{"compound": "Mg2Zn3Se5", "space_group": "Imm2", "method": "SCAN", "theoretical energy gap [eV]": 2.2}
{"compound": "Pt5Ni4", "system": "(001) film, about 8 Å thick ({210} on the underlying cubic axes), with Au for the outermost Ni", "method": "HSE06", "theoretical energy gap [eV]": 0.0}
{"compound": "Ca₂LaBiO₆", "space_group": "C2/m, No. 12", "system": "lattice parameters set to Ca₂LaNbO₆ values", "method": "HSE06", "theoretical energy gap [eV]": 3.4}
{"compound": "Bi₂FeGaO₆", "space_group": "P2₁/c, No. 14", "method": "HSE06", "theoretical energy gap [eV]": 2.9}
{"compound": "Y2Se3", "space_group": "C2/c", "system": "on the lattice of Sc2Se3", "method": "evGW0@r²SCAN", "theoretical energy gap [eV]": 1.4}
{"compound": "TaSnSe2", "space_group": "P-6m2", "system": "(11-20) surface, 6.8 Å film", "method": "r2SCAN", "theoretical energy gap [eV]": 0.0}
{"compound": "PbGeIn2F10", "space_group": "C2", "method": "PBEsol", "theoretical energy gap [eV]": 3.1}
{"compound": "Mg₂Pd₅Sb₂", "space_group": "P4/mmm, No. 123", "method": "r2SCAN", "theoretical energy gap [eV]": 0.0}
{"compound": "AgFe₂SbTe₄", "space_group": "Aem2, No. 39", "system": "+1.2% biaxial strain parallel to (001)", "method": "HSE06", "remark": "doubtful", "theoretical energy gap [eV]": 0.2}
{"compound": "Cu2ZnSiSeS3", "space_group": "Cm", "method": "HSE06", "theoretical energy gap [eV]": 2.3}
{"compound": "szomolnokite (FeSO₄·H₂O)", "method": "PBE+U", "theoretical energy gap [eV]": 3.7}
{"compound": "K₂CaI₂Cl₂", "space_group": "I4/mmm, No. 139", "method": "r²SCAN+rVV10", "theoretical energy gap [eV]": 4.7}
{"compound": "MgPb₃Sn₂Te₆", "space_group": "C2/m, No. 12", "system": "P = 4 GPa", "method": "r2SCAN", "theoretical energy gap [eV]": 0.6}
{"compound": "Ga₂Al₂As₃P", "space_group": "Fmm2, No. 42", "method": "HSE06", "theoretical energy gap [eV]": 2.0}
{"compound": "C₆H₁₂N₂O₄", "space_group": "P2₁, No. 4", "method": "HSE06", "theoretical energy gap [eV]": 6.2}
{"compound": "2H-TaS₂", "system": "+0.5% biaxial strain parallel to (0001)", "method": "LDA", "theoretical energy gap [eV]": 0.0}
{"compound": "Ba₄Ge₃S₉Cl₂", "space_group": "P6₃, No. 173", "measured": "band gap 2.91 eV (hexagonal)", "method": "HSE06", "theoretical energy gap [eV]": 3.8}
{"compound": "TeO₃", "space_group": "R3̄c, No. 167", "measured": "band gap 3.1 eV (reanalysis of a published diffuse reflectance spectrum)", "method": "SG4", "theoretical energy gap [eV]": 1.3}
{"compound": "Ta2Ru3Sn2", "space_group": "R3m", "method": "r2SCAN", "theoretical energy gap [eV]": 0.5}
{"compound": "HfGeO₄", "space_group": "Cm, No. 8", "method": "r2SCAN", "remark": "doubtful: two programs disagree under PBEsol", "theoretical energy gap [eV]": 3.6}
{"compound": "CaAg₂SnS₄", "space_group": "I4̄2m, No. 121", "method": "GW (G₀W₀@r²SCAN)", "theoretical energy gap [eV]": 2.2}
{"compound": "Zn3V2O8", "space_group": "R-3m", "system": "+2% biaxial strain in the (0001) plane, other dimensions held", "measured": "unstrained Zn3V2O8 (Cmce): band gap 2.96 eV (powder, UV-vis absorption edge with integrating sphere)", "method": "r2SCAN", "theoretical energy gap [eV]": 3.1}
{"compound": "HgIn₄As₄Te", "space_group": "R3m, No. 160", "method": "HISS", "theoretical energy gap [eV]": 0.4}
{"compound": "BaPb₂MnCl₈", "space_group": "P2/m, No. 10", "method": "HSE06", "theoretical energy gap [eV]": 4.2}